First-principles data

orthorhombic cobalt antimony sulfide (CoSbS) (No. 29) by r2SCAN+rVV10 → crystallographic density Dx 7.17 g cm⁻³, decomposition energy (negative if stable) 27 meV per atom, energy of cohesion 4.00 eV/atom; vs expt.: density 7.02 g/cm³ (willyamite)
trigonal AlSBr (No. 156) by r2SCAN+rVV10 → energy per unit area required to peel a layer from the bulk 14.4 meV/Å²
monoclinic lithium calcium silicate (Li2CaSiO4) (No. 8) by r2SCAN meta-GGA → highest piezoelectric coupling k² for thickness-longitudinal vibration 4.2 %, highest longitudinal piezoelectric charge constant 13.8 pC/N, e33,max 0.74 C m⁻², maximum effective transverse piezoelectric coefficient e31,f 1.47 C m⁻², piezoelectric voltage coefficient g33 along the direction of its maximum 101.6 mV m/N, maximum energy harvesting figure of merit e31,f²/ε 19.7 GPa
AuCu3-type In3Y (No. 221) by PET-OMat-S (machine-learned potential) → lowest zone-center optical phonon frequency (negative if imaginary) 87.47 cm⁻¹
monoclinic vanadyl hydroxide (VO(OH)2) (No. 15) by r2SCAN+U → crystallographic density Dx 3.29 g cm⁻³, decomposition energy (negative if stable) -9 meV per atom; vs expt.: density 3.24 g/cm³ (duttonite, calculated from X-ray cell)
Heusler InCu2Y (No. 225) by GGA-PBEsol → atomic volume 17.5 Å3/atom; vs expt.: volume 17.98 Å³/atom (diffraction)
OV⁰ in 3C-SiC with cap Sn at (+1.6, +1.2, −1.2)% strain by r2SCAN with broken-symmetry determinants → triplet-to-singlet excitation energy 0.14 eV
monoclinic TaRuAg2O6 (No. 14) by r2SCAN meta-GGA → crystallographic density Dx 8.50 g cm⁻³, energy of cohesion 5.18 eV/atom, electronic density of states at the Fermi level N(EF) 0.076 per eV per atom
CsCl-type TcV by GGA-PBE → crystallographic density Dx 8.97 g cm⁻³, decomposition energy (negative if stable) -208 meV per atom, energy of cohesion 6.52 eV/atom, electronic density of states at the Fermi level N(EF) 0.36 per eV per atom
CaPbV2O6 (I4mm) by r2SCAN meta-GGA → E_f -2.53 eV/atom
Zr2Sb2S7 (P-3m1), neutral S vacancy by r2SCAN+rVV10 → vacancy-induced change in total magnetic moment 0.00 Bohr magnetons
orthorhombic Ga2PAs (No. 31), -1% biaxial strain parallel to (001) by mBJ (remark: doubtful: the k-points may have missed a band edge, or a crossing of bands) → average electron effective mass 0.22 m₀
chalcopyrite copper indium sulfide (No. 122) by PET-OMAD-S (machine-learned potential) → G_VRH 22.42 GPa, Young's modulus (Voigt–Reuss–Hill average) 60.97 GPa, C11 87.97 GPa, C12 63.51 GPa, C13 65.06 GPa, C33 89.80 GPa
tetragonal zirconia, start: r²SCAN by GW (G₀W₀@r2SCAN) → calculated VBM–CBM gap 6.01 eV; vs expt.: band gap 5.8 eV (tetragonal)
tetragonal Co2GdB2C (No. 139) by r2SCAN meta-GGA → E_f -0.38 eV/atom
Hf2S (P63/mmc), no spin by HSE06+D3 → atomic volume 18.6 Å3/atom
tetragonal CuPS3 (No. 136) by Boltzmann equation in r2SCAN → κl,avg at T = 300 K (r²SCAN) 3.2 W/(m·K)
LiBF4 (Pmn21) by GGA-PBEsol → crystallographic density Dx 2.58 g cm⁻³; vs expt.: LiBF4 (P3121): density 1.967 g/cm³
orthorhombic BiSrO2Cl (No. 63), selenium substitutional on chlorine, 16.7% Se-doped by r2SCAN meta-GGA → total magnetization of the cell 1 Bohr magnetons, maximum local spin moment 0.519 Bohr magnetons
monoclinic Al2B2P2O11 (No. 5) by evGW0 → calculated VBM–CBM gap 9.82 eV
tetragonal Ta2ZrC3 (No. 139) by DFT-LDA → atomic volume 11.3 Å3/atom
CuMnTeI (I212121) by r2SCAN meta-GGA → net magnetic moment μ 0.00 Bohr magnetons per atom
hexagonal Mg2Ni (P6222), (10-11) surface, no spin by r2SCAN meta-GGA → workfunction 3.66 eV
monoclinic TcVKO5 (No. 11) by r2SCAN+U → crystallographic density Dx 3.88 g cm⁻³, decomposition energy (negative if stable) 10 meV per atom
WTe2 (Pmn21), sheet, 3 layers by PBE+D3(BJ) → energy of cleavage 0.59 J/m²
hexagonal MoTeSe (No. 186) by rev-vdW-DF2 → net magnetic moment μ 0.00 Bohr magnetons per atom
B2 AgMg, at 15 gigapascals by EAM (force field) → atomic volume 17.0 Å3/atom; vs expt.: AgMg (Pm-3m) at ambient pressure: volume 17.64 Å³/atom (diffraction)
monoclinic Ca4Ba2Br9Cl3 (No. 6) by GGA-PBE → crystallographic density Dx 3.20 g cm⁻³, decomposition energy (negative if stable) 23 meV per atom, energy of cohesion 3.77 eV/atom
PdTe2 (P-3m1) by r2SCAN+rVV10 → net magnetic moment μ 0.00 Bohr magnetons per atom
orthorhombic Al2Be2Y (No. 74) by r2SCAN meta-GGA → net magnetic moment μ 0.00 Bohr magnetons per atom
rock-salt scandium antimonide (No. 225), -1% biaxial strain parallel to (110) by MACE-MPA-0 (machine-learned potential) → lowest zone-center optical phonon frequency (negative if imaginary) 196.7 cm⁻¹
rhombohedral Mg2PI (No. 166) by GGA-PBEsol → B0 48 GPa